crystal & space group & system & functional & remark & result & measured \\
\hline
GaAlGe & - & (110) film, about 11 Å thick (on the ordered crystal's own axes), with Cd for the outermost Al & DFT (PBEsol) & - & mean distance to the nearest neighbour 2.667 Å; height between the outermost atoms 9.369 Å; distance from a replaced site to the nearest atom of the rest of the film 2.776 Å & - \\
CuZr3N & Cmcm & - & r2SCAN meta-GGA & - & elastic constant (C11) 289 GPa; elastic constant (C12) 104 GPa; elastic constant (C13) 92.5 GPa; elastic constant (C22) 232 GPa; elastic constant (C23) 94.5 GPa; elastic constant (C33) 277 GPa & - \\
SnBeAg2S4 & I-4 & Al_Be, Δμ at the growth limit of lowest defect ΔHf & r2SCAN with HSE06 band edges & further charges may be stable & formation energy with Fermi level at valence band top (charge +1) -0.81 eV; formation energy with Fermi level at valence band top (charge -1) 3.44 eV & - \\
FeCrW2 & Fm-3m & - & DFT (PBEsol) & - & magnetic moment 0.42 μB per atom & - \\
Al2Zn4Mg3 & C2/m & - & r2SCAN meta-GGA & - & colour CIELAB (L*) 92; colour CIELAB (a*) -1; colour CIELAB (b*) 1; colour CIELAB (C*) 2 & - \\
ScZrPtPd & F-43m & (110) surface, 9.3 Å film & MS1 & doubtful: it includes the strain energy of another functional's geometry & surface energy 1.33 J/m² & - \\
strontium ferrate(IV) (SrFeO3) & P2_1/m & - & HSE06 hybrid DFT & - & sizes of the largest moments within atomic spheres (Fe) 3.10 μB; sizes of the largest moments within atomic spheres (O) 0.15 μB & SrFeO3 (Pm-3m): ordered moment 0.3 μB (for O, approximate value, neutron diffraction); SrFeO3 (cubic perovskite, Pm-3m): ordered moment 2.96 μB (single crystal, for Fe, 2 K, single-crystal neutron diffraction) \\
SrNa4Sb2 & R-3m & - & r2SCAN+rVV10 & - & quadrupole coupling size (Sb) 27.0 MHz; highest NQR line (Sb) 8.09 MHz & - \\